Volume, by material and method

### YbHg (Pm-3m)
| source | value | notes |
|---|---|---|
| GGA-PBEsol | 24.62 Å³/atom | calculated |
| r²SCAN | 25.33 Å³/atom | calculated |
| PET-OMat-S (machine-learned potential) | 24.47 Å³/atom | calculated |
| experiment | 25.97 Å³/atom | diffraction |
| experiment | 26.05 Å³/atom | diffraction |

### SrPo (Fm-3m)
| source | value | notes |
|---|---|---|
| AFQMC on the volume (with the RPA's size correction) | 39.28 Å³/atom | calculated |
| HSE06+D3 | 37.59 Å³/atom | calculated |
| r²SCAN | 40.31 Å³/atom | calculated |
| HSE | 40.1 Å³/atom | calculated |
| GGA-PBEsol | 38.6 Å³/atom | calculated |
| experiment | 39.23 Å³/atom | diffraction |

### NaI·2H2O (P-1)
| source | value | notes |
|---|---|---|
| r2SCAN+rVV10 | 14.79 Å³/atom | calculated |
| experiment | 15.19 Å³/atom | 100 K, diffraction |

### antiperovskite Cr3AsN
| source | value | notes |
|---|---|---|
| r2SCAN+rVV10 | 11.3 Å³/atom | calculated |
| SevenNet-0 (machine-learned potential) | 11.24 Å³/atom | calculated |
| GGA-PBE | 11.45 Å³/atom | calculated |
| PET-OMat-S (machine-learned potential) | 11.26 Å³/atom | calculated |
| r²SCAN | 11.9 Å³/atom | calculated |
| experiment | 11.59 Å³/atom | diffraction |